{"formula": "monoclinic BaSnO2", "sg": "P2_1/c", "xc": "r²SCAN", "rms displacement along one axis at 298 K (Ba) [Å]": 0.109, "rms displacement along one axis at 298 K (Sn) [Å]": 0.099, "rms displacement along one axis at 298 K (O) [Å]": 0.129}
{"formula": "zinc-blende GaAs", "sg": "F-43m", "case": "As on Ga's site next to O on As's site", "xc": "HSE", "remark": "at or just beyond a band edge in HSE06", "transition level above valence band (-1/-3) [eV]": 1.36, "transition level below conduction band (-1/-3) [eV]": -0.01}
{"formula": "hexagonal Y3NiSn5", "sg": "P-62m", "xc": "r²SCAN", "calculated band gap [eV]": 0.0}
{"formula": "Cm ScAl3N4(010) [wurtzite (11-20)] on P21 HfZrO4(10-2) [ferroelectric hafnia (210)]", "xc": "r²SCAN+rVV10 with HSE06 band edges", "valence offset (film less substrate) [eV]": 1.39, "conduction offset (film less substrate) [eV]": 0.71}
{"formula": "Ba2ZnIn", "sg": "P4/mmm", "xc": "r²SCAN", "reflectance (450 nm) [%]": 62, "reflectance (550 nm) [%]": 64, "reflectance (633 nm) [%]": 60, "reflectance (650 nm) [%]": 60}
{"formula": "hexagonal Y3IrAl3GeSi", "sg": "P-6", "case": "iridium-193 Mössbauer spectra", "xc": "r²SCAN", "isomer shift against Ir metal (Ir) [mm/s]": 0.75}
{"formula": "orthorhombic Y3Cu4Si4", "sg": "Immm", "xc": "r²SCAN", "density [g/cm³]": 5.71, "energy above competing phases [meV/atom]": 14, "cohesive energy [eV/atom]": 4.92, "states at Fermi level [per eV per atom]": 0.20}
{"formula": "triclinic potassium tetrasilicate", "sg": "P-1", "case": "neutral point defect V_{O}", "xc": "r²SCAN", "change of the net moment by a vacancy [μB]": 0.00}
{"formula": "zinc-blende AlAs", "sg": "F-43m", "case": "O on As's site", "xc": "HSE", "transition level above valence band (0/-1) [eV]": 1.50, "transition level below conduction band (0/-1) [eV]": 0.60}
{"formula": "RhBe2", "sg": "Fddd", "xc": "r²SCAN", "magnetic moment [μB per atom]": 0.0}
{"formula": "orthorhombic SrAg2SnSe4", "sg": "I222", "xc": "r²SCAN with spin–orbit coupling", "remark": "The undoped crystal's own electrons and holes change the coefficient by 10 μV/K or more up to 10¹⁸ per cm³ at 300 K, up to 10¹⁹ at 600 K and up to 10¹⁹ at 900 K, and the second set's often at heavier doping and lower temperature too. Those values hang on the gap, and on giving electrons and holes the same relaxation time. r2SCAN usually makes a gap too narrow. HSE06 gives these bands a gap of 0.62 eV", "undoped Seebeck coefficient (300 K) [μV/K]": -47, "undoped Seebeck coefficient (600 K) [μV/K]": -21, "undoped Seebeck coefficient (900 K) [μV/K]": 8}
{"formula": "tetragonal ordered Zr0.5Ti1.5Ge", "sg": "I4mm", "xc": "r²SCAN", "field gradient Vzz (Zr) [×10²¹ V/m²]": -5.41, "field gradient's asymmetry (Zr)": 0.00, "quadrupole coupling size (Zr) [MHz]": 23.0, "highest NQR line (Zr) [MHz]": 6.90}
{"formula": "orthorhombic BiZnInS4", "sg": "Imma", "xc": "r²SCAN", "electronic permittivity": 8.01, "ionic permittivity": 10.4, "refractive index": 2.83, "birefringence": 0.049, "reflectance below the gap": 0.228, "electronic polarisability [Å³ per formula unit]": 27.2}
{"formula": "BaB4O7", "sg": "Pnma", "xc": "HSE", "electronic permittivity": 3.08, "refractive index": 1.76, "birefringence": 0.005, "reflectance below the gap": 0.075, "electronic polarisability [Å³ per formula unit]": 10.4, "measured": "BaB4O7 (P21/c): refractive index 1.666 (powder, at 589 nm, greatest principal value, grain immersion in white light)"}
{"formula": "triclinic RbAuBr6", "sg": "P-1", "xc": "r²SCAN+rVV10", "electron mass (at 20° from [01−1]) [m_e]": 0.75, "electron mass (at 10° from [1−1−1]) [m_e]": 0.78, "electron mass (at 28° from [111]) [m_e]": 15}
{"formula": "film of orthorhombic BeSiN2(100) on tetragonal NbO2(100)", "xc": "r²SCAN+rVV10 with HSE06 band edges", "valence offset (film less substrate) [eV]": -1.71, "conduction offset (film less substrate) [eV]": 3.28}
{"formula": "tetragonal BaLiPt", "sg": "P4/nmm", "xc": "SOGGA", "bulk modulus [GPa]": 41}
{"formula": "diamond cubic Si", "sg": "Fd-3m", "case": "N on Si's site next to a vacancy of Si", "xc": "HSE", "binding energy (positive if they attract) (N_Si(+1) + v_Si(0) → N_Si–v_Si(+1)) [eV]": 2.15, "binding energy (positive if they attract) (N_Si(0) + v_Si(0) → N_Si–v_Si(0)) [eV]": 2.42, "binding energy (positive if they attract) (N_Si(0) + v_Si(-1) → N_Si–v_Si(-1)) [eV]": 2.35}
{"formula": "Mo3Zr on an amorphous ZrO2 substrate", "xc": "r²SCAN", "remark": "a learned potential made the glass; this method failed a lab check: effective work function on HfO₂", "effective work function [eV]": 3.79}
{"formula": "cubic perovskite barium metasilicate", "sg": "Pm-3m", "xc": "MACE-MPA-0 (machine-learned potential)", "lowest optical phonon at the zone centre (negative if imaginary) [cm⁻¹]": -198.9}
{"formula": "CaLa2MgRu", "sg": "P4/mmm", "xc": "r²SCAN", "plasma frequency [eV]": 2.82, "rms Fermi velocity [×10⁵ m/s]": 3.63, "resistivity times mean free path [×10⁻¹⁶ Ω m²]": 24.8, "lowest plasma frequency [eV]": 2.56, "highest plasma frequency [eV]": 2.94, "resistivity times mean free path along best axis [×10⁻¹⁶ Ω m²]": 23.3}
{"formula": "orthorhombic HfSiGe2O8", "sg": "Cmm2", "xc": "r²SCAN", "volume [Å³ per atom]": 10}
{"formula": "Cs3Ac3ThSe8", "sg": "R-3m", "case": "at 600 K", "xc": "r²SCAN+rVV10", "frequency below which heat is carried (50%) [cm-1]": 26, "frequency below which heat is carried (90%) [cm-1]": 78}
{"formula": "monoclinic FeP2O7", "sg": "P2_1", "xc": "r²SCAN+U", "formation energy [eV per atom]": -2.1}